Simulation summary

compound & symmetry & case & observed & method & remark & highest zone-center phonon frequency [cm-1] \\
\hline
Ag1 Lu3 O6 & P1̄, triclinic & - & - & PBEsol & without LO-TO splitting & 618 \\
In1 S1 & Pnnm, orthorhombic & +1% equibiaxial strain in (001), other strain components zero & unstrained In1 S1 (Pnnm): highest zone-centre phonon 317.6 cm⁻¹ (single crystal, 300 K, Raman scattering) & PBEsol & without LO-TO splitting & 314 \\
CaZnSb2 & I4/mmm & - & - & PET-OMAD-S (machine-learned potential) & without LO-TO splitting & 196 \\
F3 O3 Rb3 W1 & R3, rhombohedral & - & - & HISS & without LO-TO splitting & 972 \\
ordered Mg₀.₇₅Zn₀.₂₅Te & P4̄3m, cubic & (111) plane strained biaxially by +1.5% & - & PBEsol & without LO-TO splitting & 266 \\
O5 Ti1 W1 & Amm2, orthorhombic & - & - & PBEsol & without LO-TO splitting & 846 \\
O1 Te1 Th1 & P4/nmm, tetragonal & - & - & r2SCAN & without LO-TO splitting & 463 \\
Nb1 Ni1 O4 & I4₁md, tetragonal & - & - & r²SCAN+U & without LO-TO splitting & 814 \\
Cd1 Ga4 O8 Zn1 & R3m, rhombohedral & - & - & PBEsol & without LO-TO splitting & 747 \\
Au4 Ca1 Sr1 Y2 Zn4 & C2/m, monoclinic & (001) plane strained biaxially by -2.4% & - & MACE-MPA-0 (machine-learned potential) & without LO-TO splitting & 168 \\
B1 Br1 Mg2 N2 & C2/c, monoclinic & - & - & r2SCAN & without LO-TO splitting & 1758 \\
Hg2 Mg3 S1 Se4 & R3m, rhombohedral & - & - & PET-MAD-S 1.6 (machine-learned potential) & without LO-TO splitting & 361 \\